Calculations on wurtzite BeTe (P63mc) with r²SCAN yield a direction-averaged CLTE at 300 K (full QHA with r2SCAN) of 8.6 ppm/°C and a proportion of the positive part of the thermal expansion coefficient α at 300 K cancelled by phonons with Grüneisen parameter γ < 0, from the r2SCAN functional of 1 %. When BeTe (F-43m) is measured, the linear thermal expansion coefficient is 7.66 10⁻⁶/K (300 K, handbook value).

With r²SCAN, we obtain for TaHf2Si2 (No. 127) a direction-averaged CLTE at 300 K (full QHA with r2SCAN) of 6.7 ppm/°C and a proportion of the positive part of the thermal expansion coefficient α at 300 K cancelled by phonons with Grüneisen parameter γ < 0, from the r2SCAN functional of 0.00 %.

Calculations on CuAu-ordered In0.5Al0.5As with r2SCAN+rVV10 yield a direction-averaged CLTE at 300 K (full QHA with r2SCAN) of 4.8 ppm/°C, an absolute ratio of negative- to positive-Grüneisen mode contributions to thermal expansion at 300 K, calculated with vdW-corrected r²SCAN of 22 % and a vdW-corrected r2SCAN thermoelastic relaxation strength at T = 300 K of 2.74 parts per thousand.